Computed values

AuLaSSrTe2 [Cmcm, orthorhombic], (100)-oriented surface, outermost layer AuLaSSrTe2, subsurface AuLaSSrTe2, from the bulk band edges by r2SCAN+rVV10 -> surface electron affinity (EA) 3.38 eV
MgCd3O4 [Pmmm] by r2SCAN -> ratio of bulk to shear moduli (K/G) 2.40, compressional wave velocity 5.71 km s⁻¹, v_t 2.95 km s⁻¹, mean sound speed 3.30 km s⁻¹, θ_Debye 427 K, κ_ph,min 1.2 W/m·K
Bi2O3 [P31c, trigonal], (0001) biaxial strain, ε = -2.4% by r2SCAN -> atomic volume 15.3 Å³ per atom [measured: unstrained Bi2O3 (P-421c): volume 16.88 Å³/atom (diffraction)]
B-type Gd2O3 by r2SCAN -> mean CLTE (1000 K) 9.7 10⁻⁶/K, mean CLTE (1300 K) 9.7 10⁻⁶/K
B2GeHf2Ru5 [P4/mbm, tetragonal] by r2SCAN -> Ru–B nearest-neighbor distance 2.20 Å, Ru–Ge nearest-neighbor distance 2.59 Å, Hf–B nearest-neighbor distance 2.64 Å
CaCrB3O7 [Cmme] by r2SCAN+U -> rms displacement u_rms of Ca along [100] at T = 298 K 0.093 Å, rms displacement u_rms of Ca along [010] at T = 298 K 0.093 Å, rms displacement of Ca along c at 298 K 0.090 Å, rms displacement u_rms of Cr along [100] at T = 298 K 0.056 Å, rms displacement u_rms of Cr along [010] at T = 298 K 0.049 Å, rms displacement of Cr along c at 298 K 0.047 Å
non-crystalline Zn23.1Mg12.2Al8.5Ga3.3O52.9 by r2SCAN+rVV10 (remark: a learned potential made the glass) -> clamped-ion relative permittivity 3.45, static dielectric constant ε_0 13.3
MgS2Zn [Cm, monoclinic] by r2SCAN (remark: signs depend on the cell's orientation) -> ionic contribution to the electro-optic coefficient r11 -0.02 pm/V, ionic contribution to the electro-optic coefficient r23 0.14 pm/V, ionic contribution to the electro-optic coefficient r42 -0.08 pm/V, ionic contribution to the electro-optic coefficient r21 0.09 pm/V, ionic contribution to the electro-optic coefficient r31 -0.05 pm/V, ionic contribution to the electro-optic coefficient r53 -0.05 pm/V